r2SCAN+U and HSE06 run on LiNbO3-type FeO3Sc finished: electronic dielectric constant = 4.93, ionic dielectric constant = 15.4, refraction index = 2.22, birefringence = 0.066, sub-gap reflectivity R = 0.144, electronic dipole polarizability = 7.37 Å³ per formula unit
DFT-r2SCAN run on rubidium potassium holmium fluoride Rb2KHoF6 (P21/c, #14) finished: electronic dielectric constant = 2.00, ionic dielectric constant = 5.56, refraction index = 1.41, birefringence = 0.004, sub-gap reflectivity R = 0.029, electronic dipole polarizability = 11.7 Å³ per formula unit
DFT-HSE06 run on AuLaS2SeSr (Cmcm, #63) finished: electronic dielectric constant = 6.16, refraction index = 2.48, birefringence = 0.185, sub-gap reflectivity R = 0.181, electronic dipole polarizability = 23.1 Å³ per formula unit
DFT-HSE06 run on barium zinc chromium oxide BaZnCr2O8 (R-3, #148) finished: electronic dielectric constant = 3.71, refraction index = 1.93, birefringence = 0.066, sub-gap reflectivity R = 0.100, electronic dipole polarizability = 18.1 Å³ per formula unit
DFT-HSE06 run on perovskite O3TiY finished: electronic dielectric constant = 4.81, refraction index = 2.19, birefringence = 0.072, sub-gap reflectivity R = 0.140, electronic dipole polarizability = 7.76 Å³ per formula unit; vs observed: electronic permittivity 3.5 (along c, 25 K, far-infrared ellipsometry)
r2SCAN and r2SCAN+rVV10 run on calcium zirconium selenide Ca6ZrSe8 (Fm-3m, #225) finished: electronic dielectric constant = 5.40, ionic dielectric constant = 6.70, refraction index = 2.32, birefringence = 0.000, sub-gap reflectivity R = 0.159, electronic dipole polarizability = 57.1 Å³ per formula unit
r2SCAN and HSE06 run on F6GePd (R-3, #148) finished: electronic dielectric constant = 2.44, ionic dielectric constant = 2.83, refraction index = 1.56, birefringence = 0.025, sub-gap reflectivity R = 0.048, electronic dipole polarizability = 7.73 Å³ per formula unit
DFT-r2SCAN run on CdNaO4P (Pnma, #62) finished: electronic dielectric constant = 2.78, ionic dielectric constant = 3.99, refraction index = 1.67, birefringence = 0.038, sub-gap reflectivity R = 0.062, electronic dipole polarizability = 7.91 Å³ per formula unit
DFT-r2SCAN run on SrLu2O4 (Pnma) finished: electronic dielectric constant = 3.93, minimum optical phonon frequency at q = 0 = 57 1/cm, highest zone-centre phonon wavenumber with the longitudinal-optical (LO) correction = 618 1/cm
r2SCAN and r2SCAN+rVV10 run on C12H14N4 (P-1, #2) finished: electronic dielectric constant = 3.23, ionic dielectric constant = 0.47, refraction index = 1.80, birefringence = 0.447, sub-gap reflectivity R = 0.081, electronic dipole polarizability = 24.0 Å³ per formula unit
DFT-HSE06 run on barium zinc fluoride BaZnF4 (Pnma, #62) finished: electronic dielectric constant = 2.33, refraction index = 1.53, birefringence = 0.027, sub-gap reflectivity R = 0.043, electronic dipole polarizability = 6.49 Å³ per formula unit; vs observed: BaZnF4 (Cmc21): refractive index 1.4967 (at 589 nm, least principal value)
DFT-r2SCAN run on N2OZr2 (P1, #1) finished: electronic dielectric constant = 7.04, ionic dielectric constant = 21.3, refraction index = 2.65, birefringence = 0.046, sub-gap reflectivity R = 0.205, electronic dipole polarizability = 10.4 Å³ per formula unit
r2SCAN and r2SCAN+rVV10 run on zinc rhenium oxide ZnRe2O8 (P-3m1, #164) (remark: has imaginary modes) finished: electronic dielectric constant = 3.04, refraction index = 1.74, birefringence = 0.059, sub-gap reflectivity R = 0.074, electronic dipole polarizability = 16.4 Å³ per formula unit, max. polar LO freq. = 1043 1/cm
DFT-HSE06 run on cesium potassium vanadium fluoride Cs2KVF6 (R-3m, #166) finished: electronic dielectric constant = 2.23, refraction index = 1.49, birefringence = 0.003, sub-gap reflectivity R = 0.039, electronic dipole polarizability = 12.8 Å³ per formula unit
DFT-r2SCAN run on strontium uranium oxide SrUO4 (R-3m, #166) finished: electronic dielectric constant = 5.63, ionic dielectric constant = 13.7, refraction index = 2.37, birefringence = 0.370, sub-gap reflectivity R = 0.166, electronic dipole polarizability = 11.9 Å³ per formula unit
DFT-HSE06 run on calcium bismuth titanium oxide CaBi2TiO6 (R3, #146) finished: electronic dielectric constant = 5.22, refraction index = 2.28, birefringence = 0.114, sub-gap reflectivity R = 0.153, electronic dipole polarizability = 19.7 Å³ per formula unit
DFT-r2SCAN run on half-Heusler GeIrNb (F-43m, #216) finished: electronic dielectric constant = 18.9, ionic dielectric constant = 9.03, refraction index = 4.35, birefringence = 0.000, sub-gap reflectivity R = 0.392, electronic dipole polarizability = 11.0 Å³ per formula unit
DFT-HSE06 run on MgInAlO4 (P4122) finished: electronic dielectric constant = 3.39, refraction index = 1.84, birefringence = 0.003, sub-gap reflectivity R = 0.087, electronic dipole polarizability = 8.00 Å³ per formula unit
DFT-HSE06 run on magnesium mercury zinc sulfide Mg2HgZnS4 (I-42m, #121) finished: electronic dielectric constant = 4.86, refraction index = 2.20, birefringence = 0.065, sub-gap reflectivity R = 0.141, electronic dipole polarizability = 24.3 Å³ per formula unit
DFT-r2SCAN run on strontium protactinium phosphide Sr2PaP3 (Immm, #71) finished: electronic dielectric constant = 10.71
DFT-HSE06 run on Ba2ErSbO6 (Fm-3m) finished: electronic dielectric constant = 3.82, refraction index = 1.95, birefringence = 0.000, sub-gap reflectivity R = 0.104, electronic dipole polarizability = 17.1 Å³ per formula unit
DFT-r2SCAN run on lanthanum gold oxide La4Au2O9 (Pbcn, #60) finished: electronic dielectric constant = 4.83, minimum optical phonon frequency at q = 0 = 51 1/cm, highest zone-centre phonon wavenumber with the longitudinal-optical (LO) correction = 642 1/cm, average frequency ω_avg of the polar lattice vibrations = 153 1/cm
r2SCAN and r2SCAN+rVV10 run on cesium zirconium iodide Cs3Zr2I9 (P63/mmc, #194) finished: electronic dielectric constant = 4.77, ionic dielectric constant = 3.61, refraction index = 2.18, birefringence = 0.094, sub-gap reflectivity R = 0.138, electronic dipole polarizability = 78.7 Å³ per formula unit
DFT-HSE06 run on barium copper tin sulfide BaCu2SnS4 (C2, #5) finished: electronic dielectric constant = 5.62, refraction index = 2.37, birefringence = 0.374, sub-gap reflectivity R = 0.165, electronic dipole polarizability = 28.0 Å³ per formula unit; vs observed: BaCu2SnS4 (trigonal P31): electronic permittivity 4.8 (film, spectroscopic ellipsometry)
DFT-HSE06 run on Cu2O2ScSe2Y (P4mm, #99) finished: electronic dielectric constant = 6.99, refraction index = 2.64, birefringence = 0.170, sub-gap reflectivity R = 0.204, electronic dipole polarizability = 19.8 Å³ per formula unit
DFT-HSE06 run on monazite-type LaAsO4 (P21/c) finished: electronic dielectric constant = 3.38, minimum optical phonon frequency at q = 0 = 76 1/cm, highest zone-centre phonon wavenumber with the longitudinal-optical (LO) correction = 931 1/cm
DFT-HSE06 run on FeO6RhTe (P42nm, #102) finished: electronic dielectric constant = 5.64, refraction index = 2.38, birefringence = 0.223, sub-gap reflectivity R = 0.166, electronic dipole polarizability = 14.2 Å³ per formula unit
DFT-HSE06 run on TlC6OF5 (P-1) finished: electronic dielectric constant = 2.83, refraction index = 1.68, birefringence = 0.287, sub-gap reflectivity R = 0.065, electronic dipole polarizability = 15.0 Å³ per formula unit
DFT-HSE06 run on lanthanum rhodium fluoride LaRhF6 (Fm-3m, #225) finished: electronic dielectric constant = 2.22, refraction index = 1.49, birefringence = 0.000, sub-gap reflectivity R = 0.039, electronic dipole polarizability = 10.9 Å³ per formula unit
DFT-r2SCAN run on CaGeO6Se (P312, #149) finished: electronic dielectric constant = 3.40, ionic dielectric constant = 6.38, refraction index = 1.84, birefringence = 0.174, sub-gap reflectivity R = 0.088, electronic dipole polarizability = 11.1 Å³ per formula unit
DFT-HSE06 run on lanthanum sulfide LaS2 (Pnma, #62) finished: electronic dielectric constant = 6.94, refraction index = 2.63, birefringence = 0.183, sub-gap reflectivity R = 0.202, electronic dipole polarizability = 11.1 Å³ per formula unit
DFT-HSE06 run on gallium aluminum chromium fluoride GaAlCrF6 (C2, #5) finished: electronic dielectric constant = 2.30, refraction index = 1.52, birefringence = 0.013, sub-gap reflectivity R = 0.042, electronic dipole polarizability = 9.73 Å³ per formula unit